Computed values

PBEsol run on Sn2Pb2Au (space group Ccc2), biaxially strained by +2% in the (001) plane, cell otherwise fixed finished: computed energy band gap = 0.00 eV
GW (G0W0@PBEsol) run on α-quartz silicon dioxide (space group P3_121), +2.4% (0001) biaxial strain finished: computed energy band gap = 8.74 eV [measured: unstrained SiO2 (quartz, P3121): band gap = 9.0 eV (approximate)]
r2SCAN run on OsV2N (space group P6_3/mmc) finished: computed energy band gap = 0.00 eV
HSE06 run on Ga2NAs (space group P-4m2), +3.38% shear deformation between [100] and [001] finished: computed energy band gap = 0.00 eV
r2SCAN run on ZnCd2AsI3 (space group Amm2) finished: computed energy band gap = 1.61 eV
HSE06 run on ZnPtF6 (space group R-3) finished: computed energy band gap = 4.37 eV
WC run on TaN (tantalum mononitride), thin (10-10)-oriented layer, ~8 Å thick, outermost Ta replaced by Hf finished: computed energy band gap = 0.00 eV
HSE06@PBE run on CaSe (calcium selenide) (space group Fm-3m), in the PbSe lattice finished: computed energy band gap = 3.35 eV [measured: unstrained CaSe (NaCl type, Fm-3m): band gap = 3.85 eV (single crystal, 2 K, indirect, X conduction band to Γ valence band)]
r2SCAN run on Be3N2 (beryllium nitride) (space group R-3m) finished: computed energy band gap = 2.89 eV [measured: Be3N2 (Ia-3): band gap = 3.8 eV (film, ellipsometry)]
HSE06 run on GaPb2F7 (space group Fm-3m) finished: computed energy band gap = 1.19 eV
PBEsol run on TiWC (space group I-4m2) finished: computed energy band gap = 0.00 eV
HSE06@PBE run on HfSi5C6 (space group P3m1) finished: computed energy band gap = 1.96 eV
optB86b-vdW run on GeAs2 (germanium diarsenide) (space group Pmc2_1) finished: computed energy band gap = 0.85 eV [measured: GeAs2 (orthorhombic GeAs2 type, Pbam): band gap = 1.06 eV]
r2SCAN run on fluorite-type Ga2Au, uniaxial strain ε = +3% along [001] finished: computed energy band gap = 0.00 eV [measured: unstrained Ga2Au (CaF2 type, Fm-3m): band gap = 0 eV (a metal, no gap)]
PBEsol run on Pb5CdO6, atomically thin sheet, in the CdSn5O6 lattice finished: computed energy band gap = 2.10 eV
r²SCAN+rVV10 run on Y2SbI2 (space group P-3m1) finished: computed energy band gap = 0.00 eV
HSEsol run on hexagonal graphite (carbon), pressure: 2 GPa finished: computed energy band gap = 0.00 eV [measured: C (graphite, P63/mmc) at ambient pressure: band gap = 0.0 eV (0 K)]
r2SCAN run on Na4Mn4P3N (space group C2/m) finished: computed energy band gap = 0.82 eV
G0W0 with spin-orbit coupling run on Sn2SeCl2 (space group P-3m1) finished: computed energy band gap = 1.81 eV
LDA run on ordered Si0.5Ge0.25Sn0.25 (space group Pmm2), +0.75% (001) biaxial strain finished: computed energy band gap = 0.00 eV
DD-r²SCANH with spin-orbit coupling run on BiSbBr6 (space group R3) finished: computed energy band gap = 3.04 eV
HSE06 run on InTeI (space group P2_1/c) finished: computed energy band gap = 2.41 eV
r2SCAN run on Al2BePt2 (space group P-3m1) finished: computed energy band gap = 0.00 eV
LAK run on Ti2ZrBa3O9 (space group Cmm2), +1.6% (100) biaxial strain finished: computed energy band gap = 2.73 eV
LDA run on AlRuTi2 (space group P4/mmm), in the Ti2RuCu lattice finished: computed energy band gap = 0.00 eV
HSE06 run on Sn4AuRb3 (space group Pmmn) finished: computed energy band gap = 0.91 eV
PW91 run on hcp scandium, pressure: 4.5 GPa finished: computed energy band gap = 0.00 eV [measured: Sc (P63/mmc) at ambient pressure: band gap = 0 eV (a metal, no gap)]
r2SCAN run on InGaZnO4 (IGZO) (space group R3m), -1.5% (0001) biaxial strain finished: computed energy band gap = 1.59 eV [measured: unstrained InGaZnO4 (R-3m): band gap = 3.5 eV (single crystal)]
HSE06 run on LaKO2 (space group R-3m) finished: computed energy band gap = 5.24 eV
PBEsol run on AlCuTi (space group P3m1) finished: computed energy band gap = 0.00 eV
SCAN run on MoTiC2 (space group R-3m), on the lattice of MoVC2 finished: computed energy band gap = 0.00 eV
HSE06 run on AcKSiTe4 (space group P2_1) finished: computed energy band gap = 1.99 eV